First-principles data

Hf3Ni8Ga (space group R3m) was studied in r2SCAN, where its free-carrier plasma frequency equals 2.59 eV, its rms band velocity at the Fermi level equals 2.28 ×10⁵ m/s, its electrical resistivity times electron MFP equals 18.2 ×10⁻¹⁶ Ω m², its lowest plasma frequency ωp equals 2.53 eV, its max. plasma freq. equals 2.72 eV and its ρλ along the most favorable axis equals 17.3 ×10⁻¹⁶ Ω m².

Co5Al2 (space group R-3m) was studied in r2SCAN, where its magnetic moment equals 1.09 Bohr magnetons per atom.

Within PBEsol, TiZn3Ga3 (space group R-3m) is found to have a density of states within about 0.2 eV of the Fermi energy of 0.315 states/eV per atom.

TaRu5 (space group Amm2) was studied in HSE12s, where its mean atomic volume equals 13.8 Å^3/atom.

Sr2Pd6GeBi (space group C2/m) was studied in r2SCAN, where its imaginary part of the dielectric constant due to interband transitions at 3 eV equals 9.9 and its imaginary part of the dielectric constant due to interband transitions at 5 eV equals 4.4.

Within r2SCAN with HSE06 band edges, a tin self-interstitial in SrCaSn (space group Pnma) (in the growth environment that most promotes this defect) is found to have a ΔEf(q = +4) with the Fermi energy at the VBM of 2.57 eV, a ΔEf(q = +3) with the Fermi energy at the VBM of 1.99 eV, a ΔEf(q = +2) with the Fermi energy at the VBM of 1.69 eV, a ΔEf(q = +1) with the Fermi energy at the VBM of 1.71 eV, a ΔEf(q = 0) with the Fermi energy at the VBM of 2.11 eV and a ΔEf(q = -1) with the Fermi energy at the VBM of 2.69 eV.

Within vdW-DF-cx, A15 V3Ge is found to have a magnetic moment of 0.00 Bohr magnetons per atom.

Free holes in Ba9Ge4O (space group I4/m) was studied in r2SCAN + SOC (remark: The undoped crystal's own electrons and holes change the coefficient by 10 μV/K or more up to 10¹⁸ per cm³ at 300 K, up to 10²⁰ at 600 K and up to 10²⁰ at 900 K, and the second set's often at heavier doping and lower temperature too. Those values, of which some even have their sign reversed, hang on the gap, and on giving electrons and holes the same relaxation time. r2SCAN usually makes a gap too narrow. HSE06 gives these bands a gap of 0.39 eV), where its (S²σ/τ)_max at T = 600 K equals 21 ×10¹⁰ W/(m K² s).

TaSe2 (space group Fmm2) was studied in r2SCAN+rVV10, where its enthalpy of formation equals -0.94 eV atom⁻¹.

RbTmS2 (space group R-3m) (at 600 K) was studied in r2SCAN+rVV10, where its median mean free path of heat-carrying phonons equals 13 nm, its median group velocity vg of the heat carriers equals 2.0 km/s and its median relaxation time of heat-carrying phonons equals 6.3 ps.

BeCuGaSe3 (space group Cm) was studied in revPBE0+SOC (remark: without LO-TO splitting), where its ω_max(Γ) equals 515 cm⁻¹.

Within r2SCANh, RbTaS5 (space group P21/c) is found to have a computed band gap Eg of 2.43 eV.

Within r2SCAN, LiTl2US4 (space group P2/m) is found to have a maximum integrated spin magnetization within an atomic sphere of 1.19 μ_B.

Within r2SCAN, Ag3CuS2 (space group I41/a) is found to have an energy above the ground-state hull of 13 meV/atom, a cohesive energy (E_coh) of 3.22 eV atom⁻¹ and a theoretical density of 6.49 g/cm3. As measured, Ag3CuS2 (jalpaite, I41/amd) has a density of 6.93 g/cm³.

Within r2SCAN shifted to the HSE06 gap, FrTaTeO6 (space group P312) is found to have a direct absorption onset at α = 1 μm⁻¹ of 4.65 eV, a computed blueshift of the absorption onset from the bandgap of 0.93 eV, a direct absorption onset at α = 10 μm⁻¹ of 5.24 eV, a linear absorption coefficient (direct transitions, 589 nm) of 0.00 per μm and a limiting efficiency of a 0.5-micrometre-thick solar cell based on the direct absorption spectrum of 0.1 %.

Within r2SCAN with HSE06 band edges, Ca vacancy in CaSnO3 (space group Pnma) (in the growth that favours it most) (remark: further charges may be stable) is found to have a ΔHf (EF = E_VBM + Eg/2) of 3.01 eV.

Within r2SCAN, NiPt8Ga2 (space group C2/m) is found to have a free-carrier plasma frequency of 3.62 eV, an rms band velocity at the Fermi level of 3.17 ×10⁵ m/s, an electrical resistivity times electron MFP of 14.1 ×10⁻¹⁶ Ω m², a lowest plasma frequency ωp of 3.19 eV, a max. plasma freq. of 3.95 eV and a ρλ along the most favorable axis of 12.3 ×10⁻¹⁶ Ω m².

Within r2SCAN, Zr2Fe2Si2C (space group C2/m) is found to have an elastic stiffness constant C44 of 153 GPa, an elastic stiffness constant C55 of 95.4 GPa, an elastic stiffness constant C66 of 108 GPa, an elastic stiffness constant C15 of 19.3 GPa, an elastic stiffness constant C25 of 0.1 GPa and an elastic stiffness constant C35 of -15.3 GPa.

Within r2SCAN, LaMgPtAl (space group C2/m) is found to have a compression modulus of 69 GPa.

Within PBEsol, ordered Hf0.25Zr0.5Ti0.25N (space group P-6m2) is found to have a density of states within about 0.2 eV of the Fermi energy of 0.285 states/eV per atom, a Hill-averaged shear modulus GH of 156.8 GPa, a VRH-averaged elastic modulus E of 394.3 GPa, a C11 of 518.7 GPa, a C12 of 151.2 GPa and a C13 of 129.8 GPa.

Hydrogen at an interstitial site in ScInF4 (space group C2/c) was studied in r2SCAN with HSE06 band edges, where its no. of unpaired electrons for defect charge +1 equals 0.00, its no. of unpaired electrons for defect charge 0 equals 1 and its no. of unpaired electrons for defect charge -1 equals 0.00.

Within r2SCAN with HSE06's shift, glassy SiTeSe (atomic ratio Si:Te:Se = 36:9:55) (remark: a learned potential made the glass) is found to have a refractive index n at λ = 1550 nm of 2.230.

LaCuO3 (space group R-3c) (-1.2% axial strain in the [11-20] direction) was studied in r2SCAN, where its mean transverse normal strain equals 0.437 %.

Within r2SCAN, Ca2PtGe3 (space group P6/mmm) (remark: without LO-TO splitting) is found to have an ω_max(Γ) of 260 cm⁻¹.

Within r2SCAN+D3(BJ), the (11-20) surface of CdS (space group R3m) (4.1 Å film) is found to have a surface ionization potential (IP) of 6.34 eV. Experimentally, CdS (P63mc) has a surface ionisation energy of 7.21 eV.

Within r2SCAN with HSE06 band edges, Bi on Zr's site in monoclinic ZrO2 (space group P21/c) (remark: further charges may be stable) is found to have a ZPL (e⁻ capture at q = +1) of 3.20 eV, a dFC (electron capture, initial charge state +1) of 0.95 eV, an average phonon energy for electron capture in charge state +1 of 76 meV, a lower bound on the Huang–Rhys factor S for electron capture in charge state +1 of 12.4, a classical ΔEb for nonradiative electron capture at charge +1 of 1.34 eV and a photoluminescence peak energy for radiative recombination of a conduction-band electron with the defect in charge state +1 of 2.26 eV.

Cu6InAl (space group Pmm2) was studied in r2SCAN, where its worst-axis resistivity scaling figure of merit ρ0 × λ equals 8.88 ×10⁻¹⁶ Ω m².

Within r2SCAN, IrPd2Zn3Ga3 (space group P-62m) is found to have a CIE 1976 lightness of 82, a CIELAB a* of 0.00, a CIE b* of 4 and a C*ab of 4.

Within PBEsol, CsLaCdTe3 (space group Cmcm) (+0.75% uniaxial strain along [100]) is found to have a mean atomic volume of 38.7 Å^3/atom. Measurements on unstrained CsLaCdTe3 (Cmcm) find a volume of 39.28 Å³/atom (293 K, diffraction).

NbV6Sn6 (space group P6/mmm) was studied in r2SCAN, where its worst-axis resistivity scaling figure of merit ρ0 × λ equals 31.7 ×10⁻¹⁶ Ω m² and its transport spin polarization equals 11 %.

NaTl2CuF8 (space group P-1) was studied in r2SCAN+U, where its Tl-6s N(EF) per eV per Tl atom equals 0.32, its Tl-6p N(EF) per eV per Tl atom equals 0.025, its Cu-3d N(EF) per eV per Cu atom equals 0.13 and its F-2p N(EF) per eV per F atom equals 0.051.

BaPuCl6 (space group R-3) was studied in r2SCAN+rVV10, where its magnetic moment equals 0.50 Bohr magnetons per atom.